Computed values

Ba₂Sr₃Nb₄O₁₅ (space group No. 156) by MACE-MPA-0 (machine-learned potential) (remark: doubtful: the cell and its end members may not have kept one structure) => mixing energy relative to Ba₅Nb₄O₁₅ and Sr₅Nb₄O₁₅ in the P3̄m1 structure 4.713 meV per atom
K₂Fe(CO₃)₂ (space group No. 12) by r2SCAN+U => magnetic moment per atom 0.0 μB/atom
melt-quenched amorphous hafnium scandium oxide (Hf₀.₅₆Sc₀.₄₄O₁.₇₈) by r2SCAN+rVV10 (remark: a learned potential made the glass; this method failed its lab check; its conductivities tend to be low) => vibrational thermal conductivity at 600 K in the Allen–Feldman model 1.07 W m⁻¹ K⁻¹
Ru₇Pt (space group No. 187) by HSE (remark: doubtful: it includes the strain energy of another functional's geometry) => formation energy 0.0 eV/atom
Co₄Ga₃Ge (space group No. 123) by r²SCAN => imaginary part of the dielectric constant due to interband transitions at 0.5 eV 44, imaginary part of the dielectric constant due to interband transitions at 0.75 eV 31, imaginary part of the dielectric constant due to interband transitions at 1 eV 20, imaginary part of the dielectric constant due to interband transitions at 1.25 eV 17, imaginary part of the dielectric constant due to interband transitions at 1.5 eV 17, imaginary part of the dielectric constant due to interband transitions at 2 eV 15
Sc4Bi2PSe (space group P4/mmm) by HSE => C33 175.7 GPa, C44 36.23 GPa, Poisson's ratio νH in the Hill approximation 0.243, aggregate compressional wave velocity VP 4.754 km/s, transverse acoustic velocity vT in polycrystalline form 2.770 km/s, Debye temperature ΘD from the average sound velocity 320.4 K
F-43m ZnSe(110) on R-3m CuInO2(11-20) by r2SCAN+rVV10 with HSE06 band edges => valence-band edge of ZnSe above that of CuInO₂ -0.351 eV, conduction-band edge of ZnSe above that of CuInO₂ 0.304 eV
Li₂S (space group No. 62) by PET-OMat-S (machine-learned potential) => mean atomic volume 14 Å³/atom [experiment: Li2S (Fm-3m): volume 15.62 Å³/atom (diffraction)]